Simulation summary

At the r2SCAN with the coupling to phonons level, ZrRuSb [F-43m] shows an electronic specific heat coefficient γ calculated with r2SCAN of 16.39 mJ/(mol K²). When Br3La (P63/m) is measured, the optical gap is 5.4 eV (10 K, synchrotron luminescence excitation spectra). According to PBE, hexagonal Br3La [P6_3/m, no. 176] has a theoretical bandgap of 3.16 eV. At the PBEsol level, triclinic As2CsF12Tl [P-1, no. 2] ((001) in-plane biaxial strain of -2.4%) shows a theoretical bandgap of 3.91 eV. According to HSE06 under pressure (with r2SCAN's cells and pressures), tetragonal ordered Cs0.5Rb1.5S [P-4m2, no. 115] has a dE_g/d(ln V) (HSE06) of -2.16 eV and a volume deformation potential a_V of the smallest direct HSE06 gap of -2.38 eV. According to PBE, AcOs [Cmcm] has a magnetic moment per atom of 0.00 μB per atom. According to r2SCANh, CaLu2HfO6 [P21] has a theoretical smallest valence-to-conduction band separation at the same k-point of 4.42 eV, a theoretical E_gap with SO coupling of 4.21 eV, a crystal density of 8.88 g/cm3 and a formation energy with respect to competing phases of 104 meV/atom. According to the study of a defect in HSE06 (on r2SCAN's structures), substitutional Fe on the Ga site (Fe_Ga) in wurtzite GaN has a donor ionisation energy E_C − E_D calculated with HSE06 of 3.12 eV, a defect acceptor ionization energy E_A − E_V calculated with HSE06 of 2.78 eV and a deepest defect level from the nearest band edge (HSE06) of 0.42 eV. According to a learned potential, quasi-harmonic to first order, on a structure that the potential relaxed and DFT didn't, hexagonal Dy-Rh-Bi compound DyRhBi [P-62m, no. 189] has an α_c (300 K, MLIP) of 10.1 ppm/K. At the r2SCAN level, a (10-10) thin film of Pd (approx. thickness 14 Å, Rh instead of the outermost Pd) (remark: doubtful) shows a vacuum work function of 5.10 eV. At the r2SCAN+U level, orthorhombic NaLiCrO3 (sodium lithium chromium oxide) [Fddd, no. 70] shows a ΔE_f of -2.10 eV/atom. According to HSE06, tetragonal HLiS [P4_122, no. 91] has a theoretical smallest valence-to-conduction band separation at the same k-point of 4.60 eV. When Lu2S3 (corundum, R-3c) is measured, the density is 6.26 g/cm³. At the PBE level, orthorhombic Lu2S3 (lutetium sulfide) [Fddd, no. 70] shows a crystal density of 6.07 g/cm3 and an atomisation energy per atom of 5.54 eV/atom. At the r2SCAN+U level, cubic BO4V2 [Fd-3m, no. 227] shows a maximum on-site magnetic moment of 1.68 μ_B, a magnetisation μ_0M of 0.00 T, an absolute spin polarisation at the Fermi level of 0.0 % and an E(lowest non-FM order) − E(FM) of -337 meV per magnetic atom. At the HSE06 level, triclinic Br2Hg9O6 [P-1, no. 2] shows a theoretical bandgap of 1.96 eV. Experimentally, unstrained AlN (wurtzite, P63mc) has a band gap of 6.2 eV (298 K). At the HSE06 level, wurtzite AlN [P63mc] (+1% biaxial strain in the (0001) plane) shows a theoretical smallest direct gap of 5.269 eV. In experiments on F6NaP (cubic, Fm-3m), the density is 2.505 g/cm³. According to r2SCAN, rhombohedral F6NaP [R-3, no. 148] has a crystal density of 2.77 g/cm3, a formation energy with respect to competing phases of -126 meV/atom and an atomisation energy per atom of 4.18 eV/atom. According to PBE, trigonal ScAl2N3 (scandium aluminum nitride) [P3m1, no. 156] (uniaxial [0001] strain of +3%, laterally clamped) has an elastic strain energy of 11.61 meV/atom and a uniaxial stress (tension positive) of 10.16 GPa. According to PBEsol, cubic Ru-Cu-Al compound RuCu2Al [Fm-3m, no. 225] has a (ρλ)_avg over directions of 9.715 10⁻¹⁶ Ω m². According to SevenNet-l3i5 (machine-learned potential), rutile-type IrO2 (under biaxial strain of +2.4% in the (001) plane, other dimensions fixed) has an elastic strain energy of 19.82 meV/atom and a mean biaxial stress (tension positive) of 11.35 GPa. At the r2SCAN+U level, LuO3V perovskite shows a crystal density of 8.31 g/cm3 and a formation energy with respect to competing phases of -22 meV/atom. According to r2SCAN, cubic Lu-Nb-Fe-Ru compound LuNbFeRu [F-43m, no. 216] has a ΔE_f of -0.13 eV/atom. At the r2SCAN+D4 level, alpha-HfIN shows a crystal density of 7.32 g/cm3 and a formation energy with respect to competing phases of -123 meV/atom. At the PBEsol level, tetragonal CGe3 [P-4m2, no. 115] shows a ΔE_f of 0.53 eV/atom. At the PBE level, tetragonal ordered Cs0.2Li0.8F [P-42m, no. 111] shows a magnetic moment per atom of 0.00 μB per atom.